DFT results

At the PET-OMat-S+D3(BJ) (machine-learned potential) level, TiSnS4 (P3m1, #156) ((0001) in-plane biaxial strain of -1%) shows a volume of 20 Å³ per atom.
According to r2SCAN+rVV10, CsRb2SbBr6 (P2_1/c, #14) has a volume of 39 Å³ per atom.
At the vdW-DF2 level, ordered GaP0.5As0.5 (P3m1, #156) ((0001) in-plane biaxial strain of -1%) shows a volume of 24 Å³ per atom.
At the PBEsol+D3(BJ) level, NaCaCdP (F-43m, #216) shows a volume of 21 Å³ per atom.
According to HSE12, Ru2PdNiGe4 (Pm, #6) has a volume of 15 Å³ per atom.
At the GGA-PBEsol level, bismuth (Pnma, #62) (starting from the orthorhombic Pnma phase) shows a volume of 33 Å³ per atom. As measured, Bi (R-3m) has a volume of 35.39 Å³/atom (diffraction).
According to rigid-ion Morse (force field), BaZrO3 (R-3c) (remark: doubtful) has a volume of 15 Å³ per atom. In the lab, BaZrO3 (Pm-3m) shows a volume of 14.73 Å³/atom (diffraction).
According to r²SCAN, AsSO5 (P-1, #2) has a volume of 12 Å³ per atom.
According to GGA-PBEsol, Cs2P2SO5 (Imm2, #44) ((001) in-plane biaxial strain of -2%) has a volume of 23 Å³ per atom.
According to r2SCAN+rVV10, PtS2Cl8 (P2_1/c, #14) has a volume of 24 Å³ per atom.
At the GGA-PBEsol level, LaFe2C2 (I4/mmm, #139) ((001) in-plane biaxial strain of +3%) shows a volume of 12 Å³ per atom.
According to MACE-MPA-0 (machine-learned potential), B20 manganese monosilicide (P2_13, #198) (+1.5% [001] uniaxial strain) has a volume of 12 Å³ per atom. Experiment gives unstrained MnSi (P213) a volume of 11.82 Å³/atom (diffraction).